Calculated properties

Formula & Space group & System & Functional & Remark & Result & measured \\
\hline
vivianite (Fe3(PO4)2·8H2O) & - & (010)-oriented surface, 2 H termination above 2 O and 2 H & r2SCAN+U+rVV10 & - & moment within spheres of topmost atoms (Fe) 3.47 μB & - \\
SeTa2 (001) surface & P4/nmm, #129 & - & r2SCAN+rVV10 & - & work function 3.8 eV & - \\
Ga2InPt9 & P4/mmm, #123 & - & DFT-r2SCAN & - & states at the Fermi level 0.70 per eV per atom & - \\
Cu2MgSiSe4 & Pmn21 & - & DFT-HSE06 & - & calculated least direct gap 2.11 eV; density 4.61 g/cm³; energy above competing phases -16 meV/atom & density 4.676 g/cm³ (orthorhombic, single crystal, calculated from X-ray cell) \\
Cd3SeTe2 & Cc, #9 & - & r2SCAN+rVV10 and r2SCAN & - & strongest Raman line 117 cm-1; strongest Raman line percent of area 27; strongest Raman line efficiency 180 ×10⁻⁹ per cm per sr; total Raman efficiency 660 ×10⁻⁹ per cm per sr; mean electronic permittivity 7.24 & - \\
Ge2O7SrTi & C2, #5 & - & DFT-r2SCAN & signs depend on the cell's orientation & Pockels coefficient (r32) -5.32 pm/V; Pockels coefficient (r43) -4.39 pm/V; Pockels coefficient (r22) -2.70 pm/V; Pockels coefficient (r41) 2.59 pm/V; Pockels coefficient (r12) -2.03 pm/V; Pockels coefficient (r52) 1.88 pm/V & - \\
CdMgS5Zn3 & R3m, #160 & +2% [1-100] uniaxial strain, lateral dimensions fixed & MACE-MPA-0 (machine-learned potential) & - & energy relative to the unstrained cell 2.557 meV/atom; uniaxial stress, positive in tension 1.843 GPa & - \\
Ag3Bi3MnSe8 & R-3m, #166 & - & r2SCAN+rVV10 & - & sizes of spin moments (with spin-orbit coupling, Mn) 3.81 μB; net spin moment (with spin-orbit coupling) 3.29 μB per formula unit & - \\
CaMg14NiO16 & Pmmm & - & r2SCAN+U shifted to the HSE06 gap & - & onset of direct absorption at 1 per μm 5.39 eV; calculated onset above band gap 0.00 eV; direct absorption at 589 nm 0.00 per μm; efficiency of an ideal solar cell 0.5 μm thick by direct absorption 0.0 % & - \\
Br2Mg2Se & R-3m, #166 & at 300 kelvin & r2SCAN+rVV10 & - & lattice thermal conductivity (a) 5.0 W/(m K); lattice thermal conductivity (b) 5.0 W/(m K); lattice thermal conductivity (c) 0.76 W/(m K) & - \\
Pd2RhSe6 & C2/m, #12 & - & r2SCAN+rVV10 & - & energy of formation -0.3 eV/atom & - \\
tetragonal double perovskite O6Sr2WZn & - & - & DFT-r2SCAN & without LO-TO splitting & top optical phonon 846 cm-1 & O6Sr2WZn (P21/c): highest zone-centre phonon 855 cm⁻¹ (powder, Raman) \\
AlAsSZn (11-20) surface & R3m, #160 & 7.8 Å slab & N12 & doubtful: it includes the strain energy of another functional's geometry & surface energy 0.5 J/m2 & - \\
Gd2HfO5 & C2/c & 155Gd Mössbauer spectrum & DFT-r2SCAN & - & isomer shift against a source in SmPd3 (Gd) 0.48 mm/s; quadrupole coupling (Gd) -6.88 mm/s; field gradient Vzz (Gd) -15.6 ×10²¹ V/m²; field gradient's asymmetry (Gd) 0.69 & - \\
Ag2CaF8Zn & P-1, #2 & - & DFT-r2SCAN & - & energy above hull 57 meV/atom; cohesive energy 3.68 eV/atom; density 4.59 g/cm³ & - \\
AuBiS2 & R-3m, #166 & (0001)-plane biaxial strain: +0.75% & DFT-PBEsol & without LO-TO splitting & top optical phonon 393 cm-1 & - \\